{"compound": "orthorhombic La3Ga2Al9", "space_group": "Immm, orthorhombic", "method": "DFT (r2SCAN)", "11 component of the elastic stiffness tensor in Voigt notation [GPa]": 122, "12 component of the elastic stiffness tensor in Voigt notation [GPa]": 44.9, "13 component of the elastic stiffness tensor in Voigt notation [GPa]": 44.3, "22 component of the elastic stiffness tensor in Voigt notation [GPa]": 122, "23 component of the elastic stiffness tensor in Voigt notation [GPa]": 48.8, "33 component of the elastic stiffness tensor in Voigt notation [GPa]": 119}
{"compound": "Mg7Zn5", "space_group": "C2/m", "method": "DFT (r2SCAN)", "Zn 3d electron count per atom (filled states)": 10, "centre of gravity of the occupied Zn 3d states with respect to the Fermi energy [eV]": -7.71}
{"compound": "EuO", "space_group": "Fm-3m", "method": "hybrid DFT (HSE06)", "c33 [GPa]": 186, "c44 [GPa]": 56.7, "c66 [GPa]": 56.7, "experiment": "C44 = 54.2 GPa (single crystal, 78 K, ultrasonic velocities)"}
{"compound": "Ca2PtIn", "space_group": "Amm2", "method": "DFT (r2SCAN)", "plasma frequency ωp [eV]": 4.22, "RMS Fermi velocity [×10⁵ m/s]": 5.97, "interconnect figure of merit ρλ [×10⁻¹⁶ Ω m²]": 17.4, "minimum unscreened plasma frequency [eV]": 3.01, "maximum plasma frequency [eV]": 5.22, "resistivity scaling figure of merit ρλ for the best axis [×10⁻¹⁶ Ω m²]": 12.0}
{"compound": "PbGeSeO6", "space_group": "P312", "method": "DFT (r2SCAN)", "average volume per atom [A^3/atom]": 12.8}
{"compound": "orthorhombic ZnSeO3", "space_group": "Pnma, orthorhombic", "system": "Zn interstitial (Zn_i), defect formation energy minimized over growth conditions", "method": "r2SCAN with HSE06 band edges", "remark": "further charges may be stable", "formation energy ΔEf with the Fermi level at the center of the bandgap [eV]": 4.61}
{"compound": "triclinic RbNa2CrF8", "space_group": "P-1, triclinic", "method": "r2SCAN+U", "nearest-neighbour Cr–F distance [Å]": 1.81, "F–F nearest-neighbor distance [Å]": 1.97, "nearest-neighbour Na–F distance [Å]": 2.26, "nearest-neighbour Rb–F distance [Å]": 2.92}
{"compound": "tetragonal CrPd6Sn", "space_group": "P4/mmm, tetragonal", "method": "DFT (r2SCAN)", "density of electronic states at εF [per eV per atom]": 0.89}
{"compound": "trigonal Hg6SSeTe4", "space_group": "P3m1, trigonal", "method": "DFT (PBEsol)", "B0 [GPa]": 44}
{"compound": "orthorhombic Y2GeNbN5", "space_group": "Cmc21, orthorhombic", "system": "CB electrons", "method": "r2SCAN + spin-orbit coupling", "remark": "The undoped crystal's own electrons and holes change the coefficient by 10 μV/K or more up to 10¹⁸ per cm³ at 600 K and up to 10¹⁹ at 900 K, and the second set's often at heavier doping and lower temperature too. Those values hang on the gap, and on giving electrons and holes the same relaxation time. r2SCAN usually makes a gap too narrow. HSE06 gives these bands a gap of 1.09 eV", "peak τ-scaled power factor σS²/τ at 300 K [×10¹⁰ W/(m K² s)]": 4.1, "peak τ-scaled power factor σS²/τ at 600 K [×10¹⁰ W/(m K² s)]": 12, "peak τ-scaled power factor σS²/τ at 900 K [×10¹⁰ W/(m K² s)]": 21}
{"compound": "Heusler Co2FeGa", "system": "(331) surface plane", "method": "DFT (r2SCAN)", "specific surface energy [J m-2]": 2.45}
{"compound": "hexagonal WS2", "space_group": "P-6m2, hexagonal", "method": "r2SCAN+rVV10 and r2SCAN", "electron Fröhlich coupling constant": 0.002, "electron polaron binding energy [meV]": 0.11, "electron polaron effective mass [mₑ]": 0.58, "hole Fröhlich coupling constant": 0.003, "hole polaron stabilization energy [meV]": 0.12, "polaron effective mass mp* (holes) [mₑ]": 0.73}
{"compound": "LaCrO4", "space_group": "P21/c", "method": "r2SCAN+U and HSE06", "static εr": 16.7}
{"compound": "CoNi3Ge2", "space_group": "P4mm", "method": "RPA@r2SCAN", "ΔEf [eV per atom]": -0.15}
{"compound": "monoclinic RbVOBr4", "space_group": "C2, monoclinic", "method": "r2SCAN + spin-orbit coupling", "spin splitting ΔEVB [meV]": 16, "conduction-electron spin splitting [meV]": 3}
{"compound": "hexagonal LaHTe", "space_group": "P-6m2, hexagonal", "method": "r2SCAN shifted to the HSE06 gap", "zero-frequency electronic refractive index": 2.81, "electronic contribution to the dielectric constant": 7.91, "n(589 nm)": 3.09, "birefringence in the long-wavelength limit": 0.128, "refractive-index anisotropy at 589 nm": 0.147, "direct absorption onset at α = 1 μm⁻¹ [eV]": 2.90}
{"compound": "filled skutterudite TbFe4P12", "system": "(100) surface plane, TbP4 termination above 4 P", "method": "DFT (r2SCAN)", "vacuum work function [eV]": 4.55}
{"compound": "LaRhO3(110) with a Na(110) overlayer", "method": "r2SCAN+rVV10", "shortest interfacial contact distance [Å]": 2.16, "interface dipole barrier [eV]": -0.473}
{"compound": "trigonal Ac2O3", "space_group": "P-3m1, trigonal", "system": "(01-11) surface plane", "method": "DFT (r2SCAN)", "surface ionization energy [eV]": 4.63}
{"compound": "monoclinic KHf2Te4", "space_group": "C2/m, monoclinic", "method": "r2SCAN+rVV10", "plasma frequency ωp [eV]": 2.76, "RMS Fermi velocity [×10⁵ m/s]": 5.27, "interconnect figure of merit ρλ [×10⁻¹⁶ Ω m²]": 34.6, "minimum unscreened plasma frequency [eV]": 0.28, "maximum plasma frequency [eV]": 3.46, "resistivity scaling figure of merit ρλ for the best axis [×10⁻¹⁶ Ω m²]": 21.9}
{"compound": "monoclinic ZrMoHfTaC2N2", "space_group": "C2/m, monoclinic", "method": "DFT (r2SCAN)", "mean interatomic distance between zirconium and its 6 nearest neighbouring atoms [Å]": 2.268, "mean interatomic distance between molybdenum and its 6 nearest neighbouring atoms [Å]": 2.276}
{"compound": "cubic ScZrW4", "space_group": "F-43m, cubic", "method": "mBEEF", "D(E) averaged from about 0.2 eV below to about 0.2 eV above EF [states/eV per atom]": 0.652}
{"compound": "CsRb2CrF6", "space_group": "P-1", "method": "r2SCAN+U shifted to the HSE06 gap", "direct absorption onset at α = 1 μm⁻¹ [eV]": 8.32, "calculated E_onset − Eg [eV]": 2.37, "direct absorption onset at α = 10 μm⁻¹ [eV]": 8.60, "α_dir(589 nm) [per μm]": 0.00, "ideal solar cell efficiency for a 0.5 μm thick absorber with direct absorption only [%]": 0.0}
{"compound": "Ba2ScO3Cl", "space_group": "P4/nmm", "method": "DFT (r2SCAN)", "mean net atomic charge of Ba from Bader analysis [e]": 1.54, "mean net atomic charge of Sc from Bader analysis [e]": 2.01, "mean net atomic charge of O from Bader analysis [e]": -1.43, "mean net atomic charge of Cl from Bader analysis [e]": -0.82}
{"compound": "1L HfSe2 in contact with Os(0001)", "method": "r2SCAN+rVV10", "unrelaxed separation energy per unit area [J m-2]": 1.260, "out-of-plane spacing between the 2D layer and the electrode [Å]": 2.439, "contact work function [eV]": 5.460, "vacuum level change (sheet-covered minus bare surface) [eV]": -0.654}
{"compound": "Bi12ZrO20", "space_group": "I23", "method": "DFT (r2SCAN)", "net magnetization [μB/atom]": 0.00}
{"compound": "Cs4CuAuP2", "space_group": "C2/m", "method": "r2SCAN+rVV10", "Cs 5p electron count per atom (filled states)": 5.9, "DOS-weighted average of E − E_VBM over occupied Cs 5p states [eV]": -10.14, "Cu 3d electron count per atom (filled states)": 9.8, "DOS-weighted average of E − E_VBM over occupied Cu 3d states [eV]": -2.28, "Au 5d electron count per atom (filled states)": 9.7, "DOS-weighted average of E − E_VBM over occupied Au 5d states [eV]": -4.22}
{"compound": "rhombohedral Ni2MnTi3(PO4)6", "space_group": "R3, rhombohedral", "system": "evaluated at temperature T = 300 K", "method": "r2SCAN+U", "κph [W/m-K]": 2.2, "lattice thermal conductivity κ_pure of isotopically pure material [W/m-K]": 2.2, "lattice thermal conductivity including grain-boundary scattering (100 nm grains) [W/m-K]": 1.8, "lattice component of thermal diffusivity [mm²/s]": 0.98, "CV [MJ/(m³ K)]": 2.25, "heat-capacity-weighted phonon–phonon linewidth in per cent of frequency": 2.8}
{"compound": "monoclinic In2TiMoO8", "space_group": "P2, monoclinic", "system": "gap: HSE06, wavelength: 248, period: 100, width: 30, height: 150", "method": "r2SCAN with the gap of HSE06, with independent particles", "film refractive index at 248 nm": 2.74, "k_film(248 nm)": 1.04}
{"compound": "ScAl3(110) with a Co2MnSi(110) overlayer", "method": "r2SCAN+rVV10", "work of interfacial separation [J m-2]": 3.58, "shortest interfacial contact distance [Å]": 2.35, "contact potential difference Φ(Co2MnSi) − Φ(ScAl3) [eV]": 0.62}
{"compound": "monoclinic BaIn2ThTe4", "space_group": "P2/m, monoclinic", "method": "hybrid DFT (HSE06)", "calculated minimum direct band gap [eV]": 0.57, "calculated Eg^SOC [eV]": 0.38, "calculated lowest direct bandgap including spin-orbit interaction [eV]": 0.52}
{"compound": "orthorhombic PdS2", "system": "2D slab, layer count 2", "method": "r2SCAN+rVV10", "energy of cleavage [J m-2]": 0.45}